1. Pt₂SrGe₂ (P4/nmm, no. 129): r2SCAN (remark: has imaginary modes) frequency of the most unstable phonon mode -37 1/cm, phonon cutoff frequency 217 1/cm
2. Al₅Ga (P3̄m1, no. 164): r2SCAN ΔH_f 0.03 eV/atom
3. CaV2O6 (C2/m), holes: r²SCAN + spin-orbit coupling S at carrier concentration 1e+18 cm⁻³ and T = 900 K 854 uV/K, S at carrier concentration 1e+19 cm⁻³ and T = 900 K 656 uV/K, S at carrier concentration 1e+20 cm⁻³ and T = 900 K 458 uV/K, S at carrier concentration 1e+21 cm⁻³ and T = 900 K 260 uV/K
4. Ni₂PTe₂ (P6₃/mmc, no. 194), two-dimensional (2D) nanosheet, 3-layer: r²SCAN+D3(BJ) cleavage energy 0.47 J/m²
5. MoTiTa₂Si₄ (Pmm2, no. 25), +1% strain along [010], no Poisson relaxation: SevenNet-l3i5 (machine-learned potential) elastic strain energy 1.238 meV/atom, uniaxial stress (tension positive) 2.498 GPa
6. ZrCs₄Te₄ (P4₂/nmc, no. 137): r²SCAN+rVV10 E_hull 0.0 meV/atom, E_coh 3.41 eV/atom, ρ 4.11 g cm⁻³, DFT+SOC formation energy -1.278 eV/atom
7. Zr₃Te (Pm3̄m, no. 221): MACE-MPA-0 (machine-learned potential) V/N 21.5 Å³/atom
8. C₂₀H₁₂N₄NiS₈ (P1̄, no. 2): rVV10 V/N 12.4 Å³/atom; vs experiment: volume 13.13 Å³/atom (293 K, diffraction)
9. Sn₃Ca₇O₂ (Cmmm, no. 65): r2SCAN mean Bader effective charge Q_B of Ca 1.35 e, mean Bader effective charge Q_B of Sn -2.11 e, mean Bader effective charge Q_B of O -1.57 e
10. LiYF₄ (lithium yttrium tetrafluoride) (I4₁/a, no. 88): vdW-DF-cx Poisson coefficient ν in the isotropic approximation 0.356, C11 111 GPa, C13 59.7 GPa; vs experiment: Poisson's ratio 0.32, C11 121 GPa (single crystal), C13 52.6 GPa (single crystal)
11. ZnPt₃Sr₂ (P6₃/mmc, no. 194): r2SCAN ρ × λ (worst axis) 20.6 ×10⁻¹⁶ Ω m²
12. MnZn₂AgS₄ (I4̄2m, no. 121): r2SCAN site-resolved magnetic moment (Ag) -0.08 Bohr magnetons, site-resolved magnetic moment (Mn) 3.84 Bohr magnetons, site-resolved magnetic moment (S) -0.06 Bohr magnetons
13. ordered Ba₀.₅Ca₀.₅Ga₂O₄ (110) surface (Imm2, no. 44), outermost layer a half-occupied layer of Ba, subsurface GaO: r2SCAN calculated energy gap at the surface 2.79 eV
14. β-Ge3N4 (P63/m), Al on Ge's site: r²SCAN with HSE06 band edges (remark: further charges may be stable) free-to-bound emission linewidth at 300 K (electron capture in charge state 0) 0.55 eV
15. BiBO3 (Cc): HSE06 with spin-orbit coupling HSE06 lowest direct band gap minus fundamental band gap, both including spin–orbit coupling 0.12 eV, valley splitting energy at the top of the valence band with the HSE06 hybrid functional 117 meV, HSE06 Rashba fraction of the CBM spin texture 81 %
16. In₂Bi₃Se₇I (Pnma, no. 62), light: 638, lifetime: 1, gap: HSE06, bands: semilocal, shift: 0.39: HSE06, with r²SCAN's spin-orbit correction and a shift set by hand (remark: with an input set by hand) calculated absorber band gap in the cell 1.80 eV